1. Ba3NiO4 in R-3c: HSE06 calculated band gap 3.53 eV
2. Na2CdSnS4 in C2, on the r2SCAN+rVV10 structure: r2SCANh calculated band gap 3.01 eV
3. Hg2Zn3S2Se3 in Imm2: r2SCAN calculated band gap 0.52 eV
4. Sr2Lu2O5 in P4/mmm: mBJ calculated band gap 3.88 eV
5. C2H4Sb4 in P2_1/c: HSE06+D3(BJ) calculated band gap 0.00 eV
6. Ca2SCl2 in P-3m1: HSE06 calculated band gap 4.85 eV
7. Ag3HgF7 in Cm: HSE06 calculated band gap 0.48 eV
8. Cd3ZnSe3Te in Cm, under uniaxial strain of +1.5% in the [100] direction, other dimensions fixed: HSE06 calculated band gap 1.25 eV
9. LiHgNpCl6 in P312: HSE06 calculated band gap 1.76 eV
10. K2PdTe2 in Immm: HSE06 calculated band gap 0.90 eV
11. RuIrTe4 in P21/c: HSE06 calculated band gap 0.00 eV
12. chalcopyrite MgSiAs2: HSE06 calculated band gap 1.76 eV; vs expt.: band gap 1.83 eV
13. Y3IrAu2 in P4/mmm: r2SCAN calculated band gap 0.00 eV
14. Bi7O5F11 in C2, with r2SCAN cell and atomic positions: an optimally tuned hybrid with spin-orbit coupling calculated band gap 5.33 eV; vs expt.: band gap 4.05 eV (UV-vis diffuse reflectance)
15. orthorhombic Ca3AsN: r2SCAN+rVV10 calculated band gap 1.21 eV
16. V2CoNiSi2 in P-6m2, (1,1) superlattice: HSE06 calculated band gap 0.00 eV
17. NbW2CN2 in Cm: HSEsol calculated band gap 0.00 eV
18. InAl3Ga2N6 in Cm: optB88-vdW calculated band gap 2.54 eV
19. Au2SnS2 in P2_1/c: r2SCAN calculated band gap 0.98 eV
20. Hf2NbTiN4 in Pmm2: HSE06 calculated band gap 0.00 eV
21. NASICON-type CsHf2(PO4)3: HSE06 calculated band gap 7.11 eV
22. Sr6Sb2AsS in P2_1/c: HSE06 calculated band gap 0.00 eV
23. BeSnP2 in I-42d: HSE06 calculated band gap 1.65 eV
24. Mg2ZnO3 in Immm: HSE06 calculated band gap 2.96 eV